Calculated properties

Formula; Symmetry; System; observed; Functional; Remark; Result
NbAs₂ (20-1) (C2/m) deposited on Ba₂ZnAs₂ (010) (Ibam); -; -; -; r2SCAN+rVV10; this method failed a lab check: work of separation; ideal work of separation 0.923 J m-2
YScAg6; C2/m; -; -; r2SCAN meta-GGA; -; volume 19.1 Å^3/atom
wolframite-type InVO4; P2/c; +3% biaxial strain in the (001) plane; -; DFT (PBEsol); -; static dielectric constant 34.6
YIr contact on H-terminated diamond (100); -; -; -; r2SCAN meta-GGA; -; specific interface energy γi 1.33 J m-2
SnZrSeS₃; Pmn2₁, orthorhombic; -; -; r2SCAN+rVV10; -; "distance to the convex hull 78 meV/atom; E_coh 4.62 eV per atom; volumetric mass density 4.42 g cm⁻³; ΔHf (incl. SOC) -1.058 eV per atom"
HfSn2; P6222; -; -; PBEsol with spin–orbit coupling; -; maximum phonon energy 24 meV
CdCu₂GeSeS₃; Cm, monoclinic; (11-2) surface, terminated by Se over Ge, from the bulk band edges; -; r2SCAN meta-GGA; -; surface electron affinity χ 4.55 eV
1T-ZrSe2; P-3m1; F on Se's site; -; DD-RSH-CAM; further charges may be stable; "(1+/0) CTL above the VBM 0.99 eV; (1+/0) CTL below the CBM 0.00 eV"
Ir₅CoCr₂; Amm2, orthorhombic; -; -; r2SCAN with spin–orbit coupling; -; "MAE per unit volume 3.86 MJ/m³; magneto-crystalline anisotropy energy E_MCA 0.86 meV per magnetic atom; magnetic polarization J (spin only) 0.09 T"
PtIrFeV; Pmmm, orthorhombic; -; -; r2SCAN meta-GGA; -; "Js 0.37 T; spin polarization at the Fermi level -75 %"
TiGeO₄; Cmmm, orthorhombic; Ti_Ge defect; -; DD-RSH-CAM; -; "(1+/0) CTL above the VBM 0.85 eV; (1+/0) CTL below the CBM 3.04 eV"
SnMg₂SiP₄; I-4, tetragonal; Ge_Sn defect, 1 in 8; -; r2SCAN+D3(BJ); -; substitution energy 0.10 eV
Mo₂CrTlO₈; Pnma, orthorhombic; -; -; r2SCAN+U and HSE06; -; static dielectric constant 10.3
Pt₃Co₂; I4/mmm, tetragonal; -; -; DFT (PBEsol); -; "a-axis resistivity at room temperature 3.9 uOhm cm; resistivity ρc at room temperature 5.3 uOhm cm"
Zn₅Pd; Cmmm, orthorhombic; (010) surface, 17.3 Å film; -; HSE06 hybrid DFT; -; theoretical band-gap energy 0.00 eV
Pd in place of Ni at the interface of NiSi2(111) on Si(111), type B; -; 1.95×10¹⁴ per cm²; -; HSE06 hybrid DFT; "another sort of site lies lower; an idealized interface; the same calculation in r2SCAN failed its lab check"; "E_rel (Ni site, NiSi₂ atomic layer 2, main interface site = 0) 0.00 eV; energy at the Ni site in bulk NiSi₂ relative to the main interface site 0.24 eV"
GaCu₆O₈; Fm-3m, cubic; -; -; r2SCAN meta-GGA; -; bulk modulus B 156 GPa
Zn₄IrNi₂; I4/mmm, tetragonal; -; -; r2SCAN meta-GGA; -; bulk modulus B 157 GPa
B2 SrO; -; -; -; r2SCAN with spin–orbit coupling; -; "valence-band spin-splitting energy 0.00 meV; valence-band spin-splitting coefficient α 0.00 eV Å; magnitude of the conduction-band spin splitting 0.00 meV; coefficient α of the linear-in-k spin splitting in the conduction band 0.00 eV Å"
gamma AlTi; -; -; formation enthalpy -72.7 kJ/mol, or -0.377 eV per atom; LAK; -; E_form -0.46 eV per atom
W (110) (Im-3m) deposited on AgGaS₂ (110) (I-42d); -; -; -; r2SCAN+rVV10; this method failed a lab check: work of separation; ideal work of separation 2.76 J m-2
CaMgF4; Cmc21; -; -; r2SCAN meta-GGA; -; bulk modulus B 77 GPa
K₂Sb₄O₁₁; C2/m, monoclinic; -; -; r2SCAN meta-GGA; -; "averaged K self-IFC 16 N/m; averaged Sb self-IFC 598 N/m; averaged O self-IFC 243 N/m"
AuLaSe; P4/nmm, tetragonal; -; -; HSE06 hybrid DFT; -; theoretical band-gap energy 0.00 eV
Pa₃NaK₄Se₈; R-3m, rhombohedral; -; -; r2SCAN+rVV10; -; "Js 0.099 T; spin polarization at the Fermi level 100 %"
GdSI; Pmmn, orthorhombic; -; GdSI (hexagonal, P-6): density 4.98 g/cm³ (X-ray density); r2SCAN+rVV10; -; "shear elastic modulus 13.7 GPa; Young's modulus (Y) 33.6 GPa; Poisson coefficient 0.23; volumetric mass density 5.02 g cm⁻³; K 14.5 GPa; A^U 3.0"
HfGd₂N₃; P-3m1, trigonal; -; -; r2SCAN meta-GGA; -; "average Gd Bader charge 1.72 e; average Hf Bader charge 2.25 e; average N Bader charge -1.89 e"
InAg₅; R3m, rhombohedral; Sn_In defect, 1 in 4; -; HSE06 hybrid DFT; -; substitution energy 0.28 eV
alpha-SnO; P4/nmm; F on O's site next to Y on Sn's site; -; HSE06 hybrid DFT; "F_O–Y_Sn(+2) has rearranged away from the named sites; F_O–Y_Sn(0) has rearranged away from the named sites"; (2+/0) CTL above the VBM 0.32 eV
PuBa₂S₆; P4₂/nmc, tetragonal; -; -; r2SCAN+rVV10 shifted to the HSE06 gap; -; "n∞ 2.52; high-frequency dielectric constant ε∞ 6.36; real refractive index (589 nm) 2.85; static electronic birefringence 0.042; refractive-index anisotropy at 589 nm 0.039; direct absorption onset at α = 1 μm⁻¹ 1.64 eV"
Ni₂YSi; Pnma, orthorhombic; -; -; r2SCAN meta-GGA; -; "intraband plasma frequency 2.37 eV; square root of the mean-square Fermi velocity 2.59 ×10⁵ m/s; figure of merit ρ0λ 25.2 ×10⁻¹⁶ Ω m²; lowest Drude plasma frequency 1.68 eV; ħω_p (max) 3.13 eV; product of resistivity and electron mean free path along the most favourable axis 14.9 ×10⁻¹⁶ Ω m²"
Cu₂BaSi₂O₇; Pnma, orthorhombic; -; -; r2SCAN+U; -; E_form -2.46 eV per atom